Calculated properties

## hexagonal yttrium zirconium boride Y$_3$ZrB$_8$ (#191)
PET-OMAD-S (machine-learned potential) results
average linear thermal expansion coefficient at 300 K: 7.557 ×10⁻⁶ K⁻¹
Gruneisen gamma at 300 K: 1.482
Cp (300 K): 211.8 J/(mol K)
entropy (298.15 K): 171.5 J/(mol K)

## magnesite (CMgO$_3$)
DFT (PBEsol) results
average linear thermal expansion coefficient at 300 K: 10.87 ×10⁻⁶ K⁻¹
Gruneisen gamma at 300 K: 1.320
Cp (300 K): 76.50 J/(mol K)
entropy (298.15 K): 65.45 J/(mol K)
expt.: linear thermal expansion coefficient = 11 10⁻⁶/K (calcite type, mean, one-third of volume expansion), Grüneisen parameter = 1.4 (magnesite, macroscopic thermodynamic value), heat capacity = 73 J/(mol K) (magnesite, 273 K), standard entropy = 65.7 J/(mol K) (298 K)

## Mg3B5H21 (Cc)
a learned potential, harmonic, at constant volume, on a structure that the potential relaxed and DFT didn't results
lattice specific heat C$_v$ at 298 K (harmonic phonons, ML potential): 287 J/(mol K)

## cubic Cs$_2$I$_6$Se (#225), element: Cs
PBEsol, harmonic results
ratio of upper to lower edge frequency of the lowest phonon band gap (PBEsol, 1 if no gap): 1.13
ZPE (PBEsol): 12.6 meV/atom
vibrational entropy at 298 K (PBEsol): 520.2 J/(mol K)
PBEsol harmonic phonon heat capacity C$_V$ at 298 K: 221.4 J/(mol K)
mean vibration frequency ⟨ω⟩ of cesium atoms with the PBEsol functional: 43 cm-1
Cs RMS thermal displacement per Cartesian direction at 298 K from PBEsol: 0.208 Å

## NbVFe2Sb2 (P-4m2)
PET-OMAD-S (machine-learned potential) results
average linear thermal expansion coefficient at 300 K: 7.159 ×10⁻⁶ K⁻¹
Gruneisen gamma at 300 K: 1.629
Cp (300 K): 138.72 J/(mol K)
entropy (298.15 K): 171.78 J/(mol K)

## wurtzite GaN (#186)
PET-OMAD-S (machine-learned potential) results
average linear thermal expansion coefficient at 300 K: 4.113 ×10⁻⁶ K⁻¹
Gruneisen gamma at 300 K: 0.859
Cp (300 K): 35.96 J/(mol K)
entropy (298.15 K): 33.86 J/(mol K)
expt.: linear thermal expansion coefficient = 5.59 10⁻⁶/K (hexagonal), heat capacity = 35.4 J/(mol K) (single crystal, 298 K, DSC), standard entropy = 36.5 J/(mol K) (powder, 298 K, heat-capacity calorimetry)

## cubic Ir-Pd compound Ir$_3$Pd (#221)
PET-OMAD-S (machine-learned potential) results
average linear thermal expansion coefficient at 300 K: 9.233 ×10⁻⁶ K⁻¹
Gruneisen gamma at 300 K: 3.240
Cp (300 K): 98.24 J/(mol K)
entropy (298.15 K): 143.08 J/(mol K)

## LaPdO3 (R-3), double counting: following, kelvin: 600
PBEsol+DMFT at 600 K results
minimum of the magnetic-ion character at the VBM and at the CBM (DMFT, 0 if gapless or if the gap is set by a wide band): 0.0 %
electronic heat capacity coefficient by DMFT: 23.5 mJ/(mol K²)

## cubic ruthenium copper antimonide Ru$_2$CuSb (#225), element: Sb
PET-OMAD, harmonic (on a structure that the potential relaxed and DFT didn't) results
upper-to-lower edge frequency ratio of the lowest phonon band gap (machine-learning potential, 1 if no gap): 1
zero-point energy from a machine-learned potential: 29.5 meV/atom
vibrational entropy at 298 K by a learned potential: 134.8 J/(mol K)
lattice specific heat C$_v$ at 298 K (harmonic phonons, ML potential): 94.8 J/(mol K)
average vibrational frequency of Sb from a machine-learning potential: 162 cm-1
one-dimensional root-mean-square displacement of antimony at 298 K (MLIP): 0.065 Å

## IrRh3 (Pm-3m)
DFT (PBEsol) results
average linear thermal expansion coefficient at 300 K: 7.197 ×10⁻⁶ K⁻¹
Gruneisen gamma at 300 K: 2.342
Cp (300 K): 98.84 J/(mol K)
entropy (298.15 K): 127.00 J/(mol K)

## tetragonal Ag-Al compound AgAl$_3$ (#123)
DFT (PBEsol) results
entropy (298.15 K): 126.96 J/(mol K)

## B1 FK
PET-OMAD-S (machine-learned potential) results
average linear thermal expansion coefficient at 300 K: 38.35 ×10⁻⁶ K⁻¹
Gruneisen gamma at 300 K: 1.721
Cp (300 K): 50.22 J/(mol K)
entropy (298.15 K): 68.36 J/(mol K)
expt.: linear thermal expansion coefficient = 34.8 10⁻⁶/K (300 K), Grüneisen parameter = 1.45 (298.15 K, thermodynamic), heat capacity = 49.04 J/(mol K) (298 K), standard entropy = 66.57 J/(mol K) (298 K)

## cubic ordered Hf$_{0.25}$Ti$_{0.75}$N (#221)
PET-OMAD-S (machine-learned potential) results
average linear thermal expansion coefficient at 300 K: 8.625 ×10⁻⁶ K⁻¹
Gruneisen gamma at 300 K: 2.023
Cp (300 K): 38.28 J/(mol K)
entropy (298.15 K): 34.94 J/(mol K)

## monoclinic cesium copper palladium sulfide Cs$_4$Cu$_2$PdS$_6$ (#12), element: Cu
harmonic phonons in HSE06 (as a correction to r2SCAN's) results
upper edge divided by lower edge of the lowest-frequency gap in the HSE06 phonon spectrum (set to 1 without a gap): 1.34
harmonic ZPVE at the HSE06 level: 29.7 meV/atom
lattice vibrational entropy at 298 K from HSE06 harmonic phonons: 534 J/(mol K)
isochoric phonon heat capacity at 298 K (harmonic, HSE06 hybrid functional): 302 J/(mol K)
mean vibration frequency ⟨ω⟩ of copper atoms at the HSE06 level: 206 cm-1
HSE06 mean force constant of Cu: 226 N/m

## triclinic lithium chromium oxide Li$_3$Cr$_2$O$_5$ (#1)
a learned potential, harmonic, on a structure that the potential relaxed and DFT didn't results
upper-to-lower edge frequency ratio of the lowest phonon band gap (machine-learning potential, 1 if no gap): 1
zero-point energy from a machine-learned potential: 76.1 meV/atom
vibrational entropy at 298 K by a learned potential: 137 J/(mol K)

## tetragonal ordered In$_{0.5}$Al$_{0.5}$P (#115)
DFT (PBEsol) results
lowest optical-branch frequency at the BZ center (negative for an imaginary mode): 95.58 cm-1
average linear thermal expansion coefficient at 300 K: 3.547 ×10⁻⁶ K⁻¹
Gruneisen gamma at 300 K: 0.514
Cp (300 K): 43.42 J/(mol K)
entropy (298.15 K): 53.54 J/(mol K)